DFT results

compound & symmetry & case & experimental value & theory & mean atomic volume [A^3/atom] \\
\hline
Mo$_{0.641}$W$_{0.359}$S$_2$ & R3m & random alloy & - & r²SCAN+rVV10 & 18.1 \\
C$_{17}$H$_{16}$Cl$_2$FePdS$_2$ & P$\bar{1}$ & - & - & r²SCAN+rVV10 & 10.8 \\
intermetallic W$_4$Nb$_3$Mo & Cm & biaxially strained by -0.75% in the (001) plane & - & HSE & 16.3 \\
La4ZnTe3 & Pm-3m & - & - & r²SCAN+rVV10 & 33.1 \\
bromellite (beryllium oxide) & - & biaxially strained by +0.75% in the (11$\bar{2}$0) plane & unstrained BeO (P63mc): volume 6.90 Å³/atom (diffraction) & GGA-PBEsol & 6.9 \\
Ra$_3$PoSe$_2$ & P$\bar{3}$m1 & - & - & r²SCAN+rVV10 & 42.5 \\
Pd6AuCu & P4/mmm & - & - & r²SCAN+SOC & 14.8 \\
intermetallic MgLaGa$_2$ & P4/mmm & - & - & GGA-PBEsol & 22.5 \\
Zr7PtSi8 & Cm & - & - & GGA-PBEsol & 17.1 \\
Mg$_2$TaVO$_6$ (magnesium tantalum vanadium oxide) & R3 & - & - & r²SCAN+U & 10.7 \\
intermetallic TaTi & Pm$\bar{3}$m & (1+1) SL & - & r²SCAN & 17.4 \\
rock-salt potassium hydride & - & - & volume 23.15 Å³/atom (diffraction) & PET-OMat-S (machine-learned potential) & 23.2 \\